formula	space group	case	method	remark	result	experimental value
NaAlO2 (sodium aluminum oxide)	I-42d, tetragonal	-	r2SCAN+rVV10, harmonic, at constant volume	-	isochoric heat capacity at 298 K from r2SCAN harmonic lattice dynamics 71.6 J/(mol K)	NaAlO2 (Pna21): heat capacity 73.64 J/(mol K) (298 K)
Ti3SbO2	P-3m1, trigonal	external pressure of 9 GPa	PBEsol+DMFT	-	coefficient of the T-linear term in the electronic heat capacity 17.352 mJ/(mol K²)	-
Ni5PdSbTe2	I4mm	-	r²SCAN	-	E_above_hull 32 meV atom⁻¹; crystal binding energy relative to isolated atoms 4.00 eV atom⁻¹; total DOS at the Fermi energy 0.50 per eV per atom; unenhanced Sommerfeld coefficient γ 10.53 mJ/(mol K²); crystal density 8.87 g/cm^3; SOC-corrected formation energy -0.169 eV atom⁻¹	-
intermetallic LaGa2Al6	P4/mmm, tetragonal	-	r²SCAN	-	E_above_hull 59 meV atom⁻¹; crystal binding energy relative to isolated atoms 3.71 eV atom⁻¹; total DOS at the Fermi energy 0.45 per eV per atom; unenhanced Sommerfeld coefficient γ 9.54 mJ/(mol K²); crystal density 4.40 g/cm^3	-
ordered Mg0.25Zn0.75O	Cm, monoclinic	-	harmonic phonons in HSE06 (as a correction to r2SCAN's)	-	phonon entropy at 298 K calculated with the HSE06 hybrid functional 39.6 J/(mol K); harmonic vibrational specific heat Cv at T = 298 K calculated with HSE06 38.8 J/(mol K); HSE06 ratio of the top to the bottom of the first phonon gap (1 if gapless) 1; ω_max(Γ) (HSE06, no LO-TO splitting) 558 cm^-1; HSE06 most negative phonon frequency (0 if no imaginary modes) 0 cm^-1; minimum Γ-point optical mode frequency with the HSE06 hybrid functional (imaginary modes negative) 108 cm^-1	-
glassy Si0.68Ca0.2B0.12O0.535N0.803	-	-	r2SCAN+rVV10	a learned potential made the glass	S_vib at T = 300 K 1.56 k_B per atom; phonon zero-point energy 104 meV atom⁻¹	-
intermetallic TaCo2Al5	I4/mmm, tetragonal	(100) facet, d_slab = 3.9 Å	PBEsol+DMFT	-	coefficient of the T-linear term in the electronic heat capacity 22.888 mJ/(mol K²)	-
intermetallic TiMnFeAl	F-43m, cubic	-	r²SCAN	-	E_above_hull 5 meV atom⁻¹; crystal binding energy relative to isolated atoms 4.35 eV atom⁻¹; total DOS at the Fermi energy 0.43 per eV per atom; unenhanced Sommerfeld coefficient γ 4.00 mJ/(mol K²); crystal density 5.60 g/cm^3	-
NbV2Sb	P42/mmc	-	r²SCAN	-	E_above_hull 72 meV atom⁻¹; crystal binding energy relative to isolated atoms 4.81 eV atom⁻¹; total DOS at the Fermi energy 0.34 per eV per atom; unenhanced Sommerfeld coefficient γ 3.20 mJ/(mol K²); crystal density 8.09 g/cm^3; SOC-corrected formation energy -0.233 eV atom⁻¹	-
LaCu4Si3 (lanthanum copper silicide)	P4/mmm, tetragonal	-	r²SCAN	-	E_above_hull 69 meV atom⁻¹; crystal binding energy relative to isolated atoms 4.55 eV atom⁻¹; total DOS at the Fermi energy 0.35 per eV per atom; unenhanced Sommerfeld coefficient γ 6.56 mJ/(mol K²); crystal density 6.28 g/cm^3	-
AgRu	Pm-3m	-	PBEsol+DMFT	-	coefficient of the T-linear term in the electronic heat capacity 9.288 mJ/(mol K²)	-
Ti4MoC4	I4/m	-	PBEsol+DMFT	-	coefficient of the T-linear term in the electronic heat capacity 10.197 mJ/(mol K²)	-
glassy 67.1SiO2·9.2Al2O3·17.3TiO2·6.4B2O3	-	-	r2SCAN+rVV10	a learned potential made the glass; the cells have voids	S_vib at T = 300 K 1.76 k_B per atom; phonon zero-point energy 101 meV atom⁻¹	-
Ca3Ni6P5 (calcium nickel phosphide)	Pmmn, orthorhombic	-	r²SCAN	-	E_above_hull 54 meV atom⁻¹; crystal binding energy relative to isolated atoms 4.51 eV atom⁻¹; total DOS at the Fermi energy 0.62 per eV per atom; unenhanced Sommerfeld coefficient γ 20.3 mJ/(mol K²); crystal density 5.08 g/cm^3	-
intermetallic Mg2IrCu	P4/mmm, tetragonal	-	r²SCAN	-	E_above_hull 32 meV atom⁻¹; crystal binding energy relative to isolated atoms 3.87 eV atom⁻¹; total DOS at the Fermi energy 0.30 per eV per atom; unenhanced Sommerfeld coefficient γ 2.88 mJ/(mol K²); crystal density 8.53 g/cm^3; SOC-corrected formation energy -0.243 eV atom⁻¹	-
intermetallic LaPdGa4	Cmcm, orthorhombic	-	r²SCAN	-	E_above_hull 64 meV atom⁻¹; crystal binding energy relative to isolated atoms 3.88 eV atom⁻¹; total DOS at the Fermi energy 0.30 per eV per atom; unenhanced Sommerfeld coefficient γ 4.20 mJ/(mol K²); crystal density 7.51 g/cm^3	-
Ruddlesden-Popper Cs2CdCl4	-	-	r2SCAN+rVV10	-	S_vib at 50 K 65.1 J/(mol K); S_vib at 100 K 147.0 J/(mol K); S_vib at 200 K 253.4 J/(mol K); S_vib at 298 K 319.9 J/(mol K); S_vib at 600 K 439.6 J/(mol K); S_vib at 1000 K 528.5 J/(mol K)	-
HfV3S3Se5	Pm	-	PBEsol+DMFT	-	coefficient of the T-linear term in the electronic heat capacity 53.22 mJ/(mol K²)	-
AlSiP	R3m, rhombohedral	-	GGA-PBEsol	-	lowest ω_opt(Γ) (< 0 if imaginary) 87.00 cm^-1; αV/3 (300 K) 2.961 ×10⁻⁶ K⁻¹; Grüneisen parameter at 300 K 0.466; isobaric heat capacity at 300 K 61.53 J/(mol K); entropy at 298.15 K 61.77 J/(mol K)	-
ScMnP	Pnma	-	r²SCAN	-	E_above_hull 26 meV atom⁻¹; crystal binding energy relative to isolated atoms 4.65 eV atom⁻¹; total DOS at the Fermi energy 0.26 per eV per atom; unenhanced Sommerfeld coefficient γ 1.80 mJ/(mol K²); crystal density 4.73 g/cm^3	-
NaCrPaS4 (sodium chromium protactinium sulfide)	Imma, orthorhombic	-	r²SCAN	-	E_above_hull 79 meV atom⁻¹; crystal binding energy relative to isolated atoms 4.73 eV atom⁻¹; total DOS at the Fermi energy 0.27 per eV per atom; unenhanced Sommerfeld coefficient γ 4.41 mJ/(mol K²); crystal density 4.47 g/cm^3; SOC-corrected formation energy -1.481 eV atom⁻¹	-
YNiZn3	P21/m	-	PBEsol+DMFT	-	coefficient of the T-linear term in the electronic heat capacity 8.010 mJ/(mol K²)	-
CeFeGe3 (cerium iron germanide)	I4mm, tetragonal	-	r²SCAN	-	E_above_hull 18 meV atom⁻¹; crystal binding energy relative to isolated atoms 4.48 eV atom⁻¹; total DOS at the Fermi energy 0.50 per eV per atom; unenhanced Sommerfeld coefficient γ 5.85 mJ/(mol K²); crystal density 7.40 g/cm^3	Sommerfeld coefficient 150 mJ/(mol K²)
LuTi2Ir2	I4/mmm	-	PBEsol+DMFT	-	coefficient of the T-linear term in the electronic heat capacity 12.705 mJ/(mol K²)	-
half-Heusler LaPdBi	-	-	GGA-PBEsol	-	lowest ω_opt(Γ) (< 0 if imaginary) 108.5 cm^-1; αV/3 (300 K) 12.02 ×10⁻⁶ K⁻¹; Grüneisen parameter at 300 K 1.914; isobaric heat capacity at 300 K 74.82 J/(mol K); entropy at 298.15 K 134.70 J/(mol K)	-
intermetallic Ca2MgIr3Ga4	P-4m2, tetragonal	-	r²SCAN	-	E_above_hull 62 meV atom⁻¹; crystal binding energy relative to isolated atoms 4.44 eV atom⁻¹; total DOS at the Fermi energy 0.44 per eV per atom; unenhanced Sommerfeld coefficient γ 10.3 mJ/(mol K²); crystal density 8.54 g/cm^3; SOC-corrected formation energy -0.569 eV atom⁻¹	-
LuRu3B2 (lutetium ruthenium boride)	P6/mmm, hexagonal	-	PBEsol+DMFT	-	coefficient of the T-linear term in the electronic heat capacity 9.324 mJ/(mol K²)	Sommerfeld coefficient 15.18 mJ/(mol K²) (from the normal state's specific heat, on a polycrystal)
Hf4BN3	Pm-3m	-	r2SCAN, harmonic	-	high-to-low edge ratio of the lowest-lying vibrational band gap at the r2SCAN level (1 if no gap opens) 1.96; DFT-r2SCAN zero point energy 62.1 meV atom⁻¹; r²SCAN-calculated S_vib at 298 K 173.6 J/(mol K)	-
CrZrV2O6 (chromium zirconium vanadium oxide)	Ibca, orthorhombic	-	r2SCAN, quasi-harmonic to first order, at constant pressure, with the electrons' part, if any	-	Cp(300 K) from r2SCAN 199 J/(mol K)	-
Co3Si (cobalt silicide)	Pmmn, orthorhombic	(100) facet, d_slab = 7.9 Å	PBEsol+DMFT	-	coefficient of the T-linear term in the electronic heat capacity 54.44 mJ/(mol K²)	-
intermetallic Mg5Ga	Cmmm, orthorhombic	-	r²SCAN	-	E_above_hull 41 meV atom⁻¹; crystal binding energy relative to isolated atoms 1.94 eV atom⁻¹; total DOS at the Fermi energy 0.38 per eV per atom; unenhanced Sommerfeld coefficient γ 5.46 mJ/(mol K²); crystal density 2.53 g/cm^3	-
La3Cu8Ga3	C2/m	-	r²SCAN	-	E_above_hull 44 meV atom⁻¹; crystal binding energy relative to isolated atoms 3.98 eV atom⁻¹; total DOS at the Fermi energy 0.51 per eV per atom; unenhanced Sommerfeld coefficient γ 16.8 mJ/(mol K²); crystal density 7.56 g/cm^3	-